{"formula": "Au4ICl3", "sg": "Cmm2", "xc": "r²SCAN+rVV10", "E_above_hull [meV/atom]": 28, "E_coh [eV per atom]": 2.81, "mass density [g/cm³]": 8.09, "formation energy E_f calculated with spin–orbit coupling (SOC) [eV per atom]": -0.201}
{"formula": "Ba8As5F", "sg": "I-4", "xc": "r²SCAN+rVV10", "E_above_hull [meV/atom]": 36, "E_coh [eV per atom]": 4.05, "mass density [g/cm³]": 5.22}
{"formula": "KYGeS4", "sg": "P21", "xc": "r²SCAN+rVV10", "E_above_hull [meV/atom]": 0.0, "E_coh [eV per atom]": 4.56, "mass density [g/cm³]": 3.14}
{"formula": "FrTl4Br5", "sg": "Immm", "xc": "r²SCAN+rVV10", "E_above_hull [meV/atom]": 52, "mass density [g/cm³]": 6.20, "formation energy E_f calculated with spin–orbit coupling (SOC) [eV per atom]": -1.042}
{"formula": "Co3VSe2S2", "sg": "Cmm2", "xc": "r²SCAN", "E_above_hull [meV/atom]": 33, "E_coh [eV per atom]": 4.31, "mass density [g/cm³]": 4.77}
{"formula": "Tl2Te3", "sg": "C2/c", "xc": "r²SCAN+rVV10", "E_above_hull [meV/atom]": 0.0, "E_coh [eV per atom]": 2.67, "mass density [g/cm³]": 7.88, "formation energy E_f calculated with spin–orbit coupling (SOC) [eV per atom]": -0.174, "measured": "formation enthalpy = -90.2 kJ/mol (at 298 K, by electromotive force measurements); Tl2Te3 (monoclinic, Cc): density = 7.988 g/cm³ (X-ray density, X-ray diffraction)"}
{"formula": "CsRbPtH2", "sg": "R3m", "xc": "r²SCAN+rVV10", "E_above_hull [meV/atom]": 24, "E_coh [eV per atom]": 2.83, "mass density [g/cm³]": 4.71, "formation energy E_f calculated with spin–orbit coupling (SOC) [eV per atom]": -0.324}
{"formula": "TlHgFeF6", "sg": "P-31c", "xc": "r²SCAN+U", "E_above_hull [meV/atom]": 46, "mass density [g/cm³]": 5.88, "formation energy E_f calculated with spin–orbit coupling (SOC) [eV per atom]": -2.100}
{"formula": "KMn6(P3O10)(P2O7)2", "sg": "P21/m", "xc": "r²SCAN+U", "E_above_hull [meV/atom]": 0.0, "mass density [g/cm³]": 3.56}
{"formula": "TlAgNpCl6", "sg": "P-31c", "xc": "r²SCAN+rVV10", "E_above_hull [meV/atom]": 27, "E_coh [eV per atom]": 3.68, "mass density [g/cm³]": 4.54, "formation energy E_f calculated with spin–orbit coupling (SOC) [eV per atom]": -1.617}
{"formula": "C10H4F4O2", "sg": "P-1", "xc": "r²SCAN+rVV10", "E_above_hull [meV/atom]": 611, "E_coh [eV per atom]": 5.05, "mass density [g/cm³]": 1.74}
{"formula": "NpVF6", "sg": "Fm-3m", "xc": "r²SCAN+U", "E_above_hull [meV/atom]": 137, "mass density [g/cm³]": 4.38}